TiCu2Al (Fm-3m) by DFT-LDA => K$_0$ 162 GPa
HfVS$_4$ (P2/m), 2D form, 2 layers by PBE+D3(BJ) => cleaving energy 0.52 J/m²
LaI (P63/mmc) by DFT (PBEsol) => volume per atom 31.3 Å³ per atom; vs measured: volume 32.46 Å³/atom (diffraction)
D022 VAl3 (I4/mmm), -1.6% uniaxial strain along [110] by r2SCAN meta-GGA (remark: without LO-TO splitting) => highest phonon wavenumber at q = 0 (without LO–TO splitting) 430 cm⁻¹
ordered Ge$_{0.5}$Si$_{0.5}$O$_2$ (P2$_1$), at 6 GPa by DFT (PBE) => m$_h$* (harmonic average over directions) 1.861 m_e
A15 Mo3Ga (Pm-3n) by DFT-LDA => volume per atom 14.5 Å³ per atom; vs measured: volume 15.11 Å³/atom (300 K, diffraction)
V$_2$ZnC (P6$_3$/mmc) by r2SCAN meta-GGA => mass density 6.31 g/cm3, decomposition energy ΔE$_d$ (compound minus competing phases) 6 meV per atom, cohesive energy (E$_{coh}$) 5.04 eV/atom, D(E$_F$) 0.42 per eV per atom
Zr$_2$Rh (I4/mcm) by PBEsol with the coupling to phonons => electronic specific heat coefficient γ 28.83 mJ/(mol K²)
AlB2-type MgB$_2$, at 5 GPa by r2SCAN meta-GGA => ρλ perpendicular to the c-axis 8.493 10⁻¹⁶ Ω m², ρ$_0$ × λ (∥ c) 10.65 10⁻¹⁶ Ω m²
CoScO$_3$ (Pnma) by r²SCAN+U => mass density 5.45 g/cm3, decomposition energy ΔE$_d$ (compound minus competing phases) 46 meV per atom
Ba$_3$In$_2$O$_5$Cl$_2$ (I4/mmm) by r2SCAN meta-GGA => mass density 5.79 g/cm3, decomposition energy ΔE$_d$ (compound minus competing phases) -4 meV per atom, cohesive energy (E$_{coh}$) 4.81 eV/atom
FeNbO4 (I41md) by r2SCAN meta-GGA => mass density 5.31 g/cm3, decomposition energy ΔE$_d$ (compound minus competing phases) 31 meV per atom, cohesive energy (E$_{coh}$) 6.10 eV/atom